Measured properties

| compound | unit cell volume [Å³], experimental |
|---|---|
| TbPO4 (I41/amd, Z = 4, diffraction) | 291.1 |
| K2Sb4S7 (C2/c, Z = 4, diffraction) | 1414 |
| Pu2C3 (cubic, I-43d, Z = 8, carbon-deficient) | 537.7 |
| Tm2Ni12P7 (P-6, Z = 1, single crystal, single-crystal X-ray diffraction) | 260.3 |
| C5H7O4N3 (P-1, Z = 2, 173 K, diffraction) | 377.1 |
| CaIrO3 (Cmcm, Z = 4, 205 K, diffraction) | 226.2 |
| NbCo2 (MgCu2 type (C15), Fd-3m, 24 atoms per cell) | 307.5 |
| C7H9ClN4O2 (P-1, 46 atoms per cell, 120 K, diffraction) | 454.4 |
| NH4CdC6PO5 (P21/c, Z = 4, 293 K, diffraction) | 786.4 |
| Ru (P63/mmc, 2 atoms per cell) | 26.96 |
| EuNi5P3 (Cmcm, 36 atoms per cell, single crystal, single-crystal X-ray diffraction) | 486.7 |
| CdTe (F-43m, Z = 4, 300 K) | 272.9 |